Simulation summary

Calculations on glassy Al2O3–ZrO2 (42.9 mol% Al2O3, 57.1 mol% ZrO2) with r2SCAN+rVV10 (remark: a learned potential made the glass) yield a vibrational entropy at 300 K of 1.86 k_B per atom and a zero-point energy of 81.1 meV/atom.

Calculations on GaLi4 (R-3m) with r2SCAN yield an energy above hull of 4 meV/atom, a cohesive energy of 2.02 eV/atom, a states at Fermi level of 0.31 per eV per atom, an unenhanced Sommerfeld coefficient of 3.65 mJ/(mol K²) and a density of 1.97 g/cm³.

With r2SCAN, we obtain for CuSn with 3 of 10 Cu atoms replaced by Fe and 5 of 10 Sn atoms by In (remark: it fails the test of stability) a volume change on forming from the elements of -2.57 %, a heat of formation of 0.0597 eV/atom and an energy above competing phases of 0.091 eV/atom.

With r2SCAN, we obtain for Hf4MnZn3 (P4/mmm) an energy above hull of 21 meV/atom, a cohesive energy of 4.34 eV/atom, a states at Fermi level of 0.36 per eV per atom, an unenhanced Sommerfeld coefficient of 6.72 mJ/(mol K²), a density of 11.66 g/cm³ and a formation energy with spin-orbit coupling of -0.210 eV/atom.

Calculations on AuSn with 5 of 10 Au atoms replaced by Pt and 5 of 10 Sn atoms by Zn with r2SCAN (remark: it fails the test of stability) yield a volume change on forming from the elements of 4.35 %, a heat of formation of -0.380 eV/atom and an energy above competing phases of 0.064 eV/atom.

Calculations on VFe2 (Fd-3m) with PBEsol+DMFT yield an electronic heat capacity coefficient γ of 19.380 mJ/(mol K²).

Calculations on MnNi4Sn (C2/m) with r2SCAN yield an energy above hull of 96 meV/atom, a cohesive energy of 4.30 eV/atom, a states at Fermi level of 0.51 per eV per atom, an unenhanced Sommerfeld coefficient of 7.14 mJ/(mol K²), a density of 9.07 g/cm³ and a formation energy with spin-orbit coupling of -0.119 eV/atom.

Calculations on CsCl-type PtSc with PBEsol yield a mean linear thermal expansion coefficient at 300 K of 13.47 10⁻⁶/K, a mean Grüneisen parameter at 300 K of 2.640, a heat capacity at constant pressure at 300 K of 50.08 J/(mol K) and an entropy at 298.15 K of 86.24 J/(mol K).

As measured, CCr2Ge (Cr2AlC type, P63/mmc) has a band gap of 0 eV (a metal, no gap) and a Sommerfeld coefficient of 26.12 mJ/(mol K²) (specific heat). With PBEsol+DMFT at 600 K with a fixed double counting, paramagnetic, we obtain for MAX-phase CCr2Ge (double counting: fixed, bands: pbesol, kelvin: 600) a paramagnet's gap by DMFT of 0.0 eV, a mass enhancement by DMFT of 1.50, an electronic heat capacity coefficient γ by DMFT, per formula unit of 12.8 mJ/(mol K²), a paramagnet's largest lasting local moment along one axis by DMFT of 0.50 μB and a largest instantaneous local moment along one axis by DMFT of 1.98 μB.

With r2SCAN, we obtain for BeSe4Zn3 (I-42m) a vibrational entropy (50 K) of 28.8 J/(mol K), a vibrational entropy (100 K) of 88.8 J/(mol K), a vibrational entropy (200 K) of 188.0 J/(mol K), a vibrational entropy (298 K) of 258.4 J/(mol K), a vibrational entropy (600 K) of 390.4 J/(mol K) and a vibrational entropy (1000 K) of 491.2 J/(mol K).

Calculations on Hf3V2CN4 (P3m1) with PBEsol+DMFT yield an electronic heat capacity coefficient γ of 22.90 mJ/(mol K²).

With r2SCAN, we obtain for Ag3Bi3SnS8 (R-3m) an isochoric heat capacity (50 K) of 158 J/(mol K), an isochoric heat capacity (100 K) of 264 J/(mol K), an isochoric heat capacity (200 K) of 338 J/(mol K), an isochoric heat capacity (298 K) of 357 J/(mol K), an isochoric heat capacity (600 K) of 369 J/(mol K) and an isochoric heat capacity (1000 K) of 372 J/(mol K).

With r2SCAN, we obtain for BSe3Y4 (Cmmm) an energy above hull of 12 meV/atom, a cohesive energy of 5.49 eV/atom, a states at Fermi level of 0.25 per eV per atom, an unenhanced Sommerfeld coefficient of 4.72 mJ/(mol K²) and a density of 5.42 g/cm³.

With PBEsol+DMFT, we obtain for the MoNb2Ti (110) surface (Fm-3m) (4.5 Å thick film) an electronic heat capacity coefficient γ of 15.340 mJ/(mol K²).

With r2SCAN, we obtain for Hf2P2Pt (P63/mmc) an energy above hull of 128 meV/atom, a cohesive energy of 6.22 eV/atom, a states at Fermi level of 0.20 per eV per atom, an unenhanced Sommerfeld coefficient of 2.35 mJ/(mol K²), a density of 11.84 g/cm³ and a formation energy with spin-orbit coupling of -1.178 eV/atom.

Calculations on InRhU (P-62m) with r2SCAN yield an energy above hull of 20 meV/atom, a cohesive energy of 4.96 eV/atom, a states at Fermi level of 0.99 per eV per atom, an unenhanced Sommerfeld coefficient of 6.99 mJ/(mol K²), a density of 11.83 g/cm³ and a formation energy with spin-orbit coupling of -0.548 eV/atom.

With r2SCAN, we obtain for GaMoTi2 (P4/mmm) a lowest optical phonon at the zone centre (negative if imaginary) of 167.2 cm⁻¹, a mean linear thermal expansion coefficient at 300 K of 7.890 10⁻⁶/K, a mean Grüneisen parameter at 300 K of 1.445, a heat capacity at constant pressure at 300 K of 94.68 J/(mol K) and an entropy at 298.15 K of 114.60 J/(mol K).

Calculations on PtZn2 (Cmcm) with r2SCAN yield an energy above hull of 16 meV/atom, a cohesive energy of 3.37 eV/atom, a states at Fermi level of 0.22 per eV per atom, an unenhanced Sommerfeld coefficient of 1.53 mJ/(mol K²), a density of 12.81 g/cm³ and a formation energy with spin-orbit coupling of -0.475 eV/atom.

With r2SCAN, we obtain for LuNi2SiH (Cmcm) an energy above hull of 0.0 meV/atom, a cohesive energy of 4.86 eV/atom, a states at Fermi level of 0.28 per eV per atom, an unenhanced Sommerfeld coefficient of 3.35 mJ/(mol K²) and a density of 8.91 g/cm³.

With r2SCAN, we obtain for C4TaV5 (C2/m) an energy above hull of 111 meV/atom, a cohesive energy of 6.71 eV/atom, a states at Fermi level of 0.51 per eV per atom, an unenhanced Sommerfeld coefficient of 12.1 mJ/(mol K²), a density of 7.43 g/cm³ and a formation energy with spin-orbit coupling of -0.529 eV/atom.

With r2SCAN, we obtain for Ta2Zr (Fd-3m) an energy above hull of 97 meV/atom, a cohesive energy of 7.11 eV/atom, a states at Fermi level of 1.88 per eV per atom, an unenhanced Sommerfeld coefficient of 13.29 mJ/(mol K²), a density of 12.39 g/cm³ and a formation energy with spin-orbit coupling of 0.083 eV/atom.

Calculations on I6O18Rb2Ti (R-3) with r2SCAN yield a vibrational entropy (50 K) of 86 J/(mol K), a vibrational entropy (100 K) of 235 J/(mol K), a vibrational entropy (200 K) of 486 J/(mol K), a vibrational entropy (298 K) of 680 J/(mol K), a vibrational entropy (600 K) of 1088 J/(mol K) and a vibrational entropy (1000 K) of 1418 J/(mol K).

Calculations on NiCr3(PO4)6 (P1) with r2SCAN+U yield an energy above hull of 123 meV/atom, a states at Fermi level of 0.19 per eV per atom, an unenhanced Sommerfeld coefficient of 15.6 mJ/(mol K²) and a density of 3.17 g/cm³.

With r2SCAN, we obtain for AgBO2 (I-42d) a vibrational entropy (50 K) of 6.4 J/(mol K), a vibrational entropy (100 K) of 21.2 J/(mol K), a vibrational entropy (200 K) of 47.6 J/(mol K), a vibrational entropy (298 K) of 70.8 J/(mol K), a vibrational entropy (600 K) of 125.2 J/(mol K) and a vibrational entropy (1000 K) of 172.4 J/(mol K).

With PBEsol+DMFT, we obtain for FePdSe4 (R-3) an electronic heat capacity coefficient γ of 16.458 mJ/(mol K²).

Calculations on Hf2Ni2Si3 (Cmcm) with PBEsol+DMFT at 600 K with a fixed double counting yield a magnetic ions' share of the states at the poorer edge of the gap by DMFT, taken as 0 if there is no gap or a wide band sets it of 0.00 % and an electronic heat capacity coefficient by DMFT of 6.58 mJ/(mol K²).

With r2SCAN, we obtain for CrCu2RbS4 (Ama2) an energy above hull of 31 meV/atom, a cohesive energy of 3.75 eV/atom, a states at Fermi level of 0.31 per eV per atom, an unenhanced Sommerfeld coefficient of 5.92 mJ/(mol K²) and a density of 3.58 g/cm³.

Calculations on AlSc6Te2 (P-62m) with r2SCAN yield an energy above hull of 20 meV/atom, a cohesive energy of 4.31 eV/atom, a states at Fermi level of 0.75 per eV per atom, an unenhanced Sommerfeld coefficient of 15.84 mJ/(mol K²), a density of 4.45 g/cm³ and a formation energy with spin-orbit coupling of -0.716 eV/atom.

Experiment gives NdO4Ta (C2/c) a heat capacity of 121.4 J/(mol K) (powder, 298.15 K, adiabatic calorimetry). With r2SCAN, we obtain for fergusonite-type NdO4Ta an isochoric heat capacity (50 K) of 20.4 J/(mol K), an isochoric heat capacity (100 K) of 51.6 J/(mol K), an isochoric heat capacity (200 K) of 92.4 J/(mol K), an isochoric heat capacity (298 K) of 114.6 J/(mol K), an isochoric heat capacity (600 K) of 138.6 J/(mol K) and an isochoric heat capacity (1000 K) of 145.2 J/(mol K).

Calculations on Mg2La2Pd (I4/mmm) (+3% biaxial strain in the (001) plane) with PBEsol+DMFT yield an electronic heat capacity coefficient γ of 10.255 mJ/(mol K²).

Calculations on La3RuN (Pnma) with r2SCAN yield an energy above hull of 16 meV/atom, a cohesive energy of 5.36 eV/atom, a states at Fermi level of 0.54 per eV per atom, an unenhanced Sommerfeld coefficient of 6.35 mJ/(mol K²) and a density of 7.42 g/cm³.

Calculations on Am2CuRbS4 (Cmcm) with r2SCAN yield an energy above hull of 0.0 meV/atom, a cohesive energy of 4.30 eV/atom, a states at Fermi level of 0.61 per eV per atom, an unenhanced Sommerfeld coefficient of 11.44 mJ/(mol K²), a density of 6.47 g/cm³ and a formation energy with spin-orbit coupling of -1.696 eV/atom.